Calculated properties

| formula | space group | theory | remark | heat of formation [eV per atom] | experiment |
|---|---|---|---|---|---|
| LaTh4N5 | I4/m | r2SCAN+rVV10 | - | -1.78 | - |
| HfZrC2 | P3m1 | r2SCAN meta-GGA | - | -1.01 | - |
| hexagonal GeSb2Te4 | R-3m | r2SCAN+rVV10 | - | -0.10 | formation enthalpy = -79.14 kJ/mol, or -0.1172 eV/atom (layered tetradymite-like, 298 K, silver-saturated, extrapolated from 455-505 K, EMF of galvanic cells) |
| Ti3CuO | Cmcm | r2SCAN meta-GGA | - | -1.25 | - |
| Sc6CoNi3Zn2 | I4mm | DFT-LDA | doubtful: it includes the strain energy of another functional's geometry | -0.46 | - |
| MgHg2Zn2Te5 | Imm2 | PET-OMAD-S (machine-learned potential) | - | -0.37 | - |
| HfZr3Cu2 | P4mm | DFT (PBEsol) | - | -0.14 | - |
| Rb4RuO4 | C2/m | MACE-MPA-0 (machine-learned potential) | - | -1.30 | - |
| TiTe | Pnma | r2SCAN meta-GGA | - | -0.78 | - |
| La2CdAl7 | P4mm | HSE06 hybrid DFT | - | -0.40 | - |
| SnSb2Te4 | R3m | r2SCAN+rVV10 | - | -0.17 | SnSb2Te4 (R-3m): formation enthalpy = -143.6 kJ/mol, or -0.2126 eV/atom (powder, 298 K, EMF of concentration cells) |
| Ba2WS5 | P21/c | r2SCAN meta-GGA | - | -1.52 | - |
| AgCoCrF6 | P-31c | r2SCAN+U | - | -2.39 | - |
| WO3(N2O4) | P21 | r2SCAN+rVV10 | - | -1.06 | - |
| FrPb2Cl5 | I4/mcm | r2SCAN+rVV10 | - | -1.69 | - |
| LaCd2 | P6/mmm | r2SCAN meta-GGA | - | -0.42 | - |
| IrGe | P63mc | DFT (PBEsol) | - | 0.32 | IrGe (Pnma): formation enthalpy = -66.2 kJ/mol, or -0.343 eV per atom (by direct synthesis calorimetry) |
| CdBeSSe | P-4m2 | PET-MAD-S 1.6 (machine-learned potential) | - | -0.87 | - |
| Sr2Ru2Ga3 | C2/m | r2SCAN meta-GGA | - | -0.33 | - |
| Tl2LiCrH6 | P-3m1 | DFT-LDA | doubtful: it includes the strain energy of another functional's geometry | 0.00 | - |
| MgZn5Se2Te4 | P3m1 | HSE06 hybrid DFT | - | -0.73 | - |
| ScRu3C | Pm-3m | r2SCAN meta-GGA | - | -0.30 | - |
| K2Au2SnS4 | P-1 | r2SCAN+D4 | - | -0.79 | - |
| SrCu3Sn4O12 | Im-3 | r2SCAN+U+rVV10 | - | -1.79 | - |
| V4Au2CN | P-3m1 | HSE06 hybrid DFT | doubtful: it includes the strain energy of another functional's geometry | -0.57 | - |
| CsCa2BiO5 | Immm | HSE06 hybrid DFT | - | -1.90 | - |
| RbBC8 | P-62m | r2SCAN meta-GGA | - | -0.10 | - |
| NbMo3W2CN5 | Pm | PET-MAD-S 1.6 (machine-learned potential) | - | -0.49 | - |
| AgCuIn2S4 | I-4 | r2SCAN meta-GGA | - | -0.60 | - |
| delafossite CuCrO2 | - | r2SCAN meta-GGA | - | -1.77 | formation enthalpy = -670.8 kJ/mol (delafossite 3R, powder, 298 K, third-law analysis of literature emf data with measured heat capacity) |
| BeZn8As6 | Cmm2 | r2SCAN meta-GGA | - | -0.19 | - |
| Nb3MoRu2 | P4/mmm | HSE06 hybrid DFT | - | -0.36 | - |